By experiment, one obtains for K5H3S5O14 (C2/m, 108 atoms per cell, diffraction) a conventional cell volume of 1721 Å³.